trigonal RbIrTeO₆ in P312 by r2SCAN → electron effective mass 35.00 m_e
orthorhombic La₃Ga₂Al₃ in Cmcm by r2SCAN → ω_p 2.32 eV, rms electron group velocity at E_F 3.02 ×10⁵ m/s, ρ_0 × λ 29.2 ×10⁻¹⁶ Ω m², lowest free-carrier plasma energy 1.78 eV, ω_p,max 2.65 eV, electrical resistivity times electron mean free path (ρ·λ) for transport along the best axis 22.9 ×10⁻¹⁶ Ω m²
Sr₃P₄(110)/MgS(100) heterostructure by r2SCAN+rVV10 with HSE06 band edges → valence band offset E_v(Sr₃P₄) − E_v(MgS) 1.91 eV, conduction band offset E_c(Sr₃P₄) − E_c(MgS) -0.43 eV
MgNb2O6 in P42/mnm, (001) surface, ending in half a plane of MgO2 over NbO2, from the bulk band edges by HSE06 → surface ionisation energy 6.62 eV
trigonal Pt₂Cd in P3̄m1 by LDA → DOS within ~0.2 eV of E_F 0.527 states/eV per atom, average v_F 6.253 10⁵ m/s
monoclinic C₉H₁₆O₅ in P2₁ by HSE06 → calculated minimum direct band gap 7.27 eV, calculated energy gap including spin-orbit interaction 7.27 eV
monoclinic SrMn₃O(PO₄)₃ in P2₁/m by r2SCAN+U → K/μ 1.99, longitudinal speed of sound 6.13 km s⁻¹, shear-wave speed c_s 3.37 km s⁻¹, average speed of sound 3.75 km s⁻¹, Debye temperature (Θ_D) 488 K, amorphous limit of the lattice thermal conductivity 1.4 W/m-K
orthorhombic RbVS₃ in Cmc2₁ by HSE06 → calculated band gap 1.43 eV
EuCr2As2 in I4/mmm by r2SCAN → elastic stiffness constant C11 110 GPa, elastic stiffness constant C12 36.9 GPa, elastic stiffness constant C13 43.8 GPa, elastic stiffness constant C33 87.0 GPa, elastic stiffness constant C44 30.8 GPa, elastic stiffness constant C66 35.4 GPa
rhombohedral Rb₂CdP₂O₆ in R3̄m by r2SCAN → electron DOS mass m_de 0.48 m_e, conduction-band effective DOS at room temperature 8.4e+18 cm⁻³, energy of the next conduction band above the lowest one 2.52 eV, effective mass of a hole (m*_h) 1.3 m_e, m_dh* 5.0 m_e, effective density of states for holes at room temperature 2.8e+20 cm⁻³
Mo3Al4Ge2 in C2 by r2SCAN → L* 71, color coordinate a* 3, b* -2, CIELAB chroma 4
rock-salt YbSe in Fm-3m by HSE06 → calculated band gap 0.80 eV [experimental value: band gap 1.45 eV (upper end of a quoted experimental range)]
Nb3Te2 in P21/m by r2SCAN → Nb-4d N(E_F) per eV per Nb atom 0.75, Te-5s N(E_F) per eV per Te atom 0.008, Te-5p N(E_F) per eV per Te atom 0.14
diindium pentatelluride(I) in Cc, at 600 K by r2SCAN+rVV10 → κ_lat 0.69 W/m-K, lattice thermal conductivity κ_l in the absence of isotopic disorder 0.69 W/m-K, lattice thermal conductivity at a crystallite size of 100 nm 0.59 W/m-K, lattice thermal diffusivity 0.59 mm²/s, volumetric specific heat at constant volume 1.17 MJ/(m³ K), heat-capacity-weighted anharmonic phonon linewidth as a percentage of frequency 5.0
tetragonal Ga₂SbS₄ in I4/m by HSE06 → calculated minimum direct band gap 1.78 eV, calculated energy gap including spin-orbit interaction 1.74 eV
K2SrP4O12 in I-4, K on Sr's site by r2SCAN with HSE06 band edges (remark: further charges may be stable) → number of unpaired electrons (q = 0) 1, number of unpaired electrons (q = -1) 0.00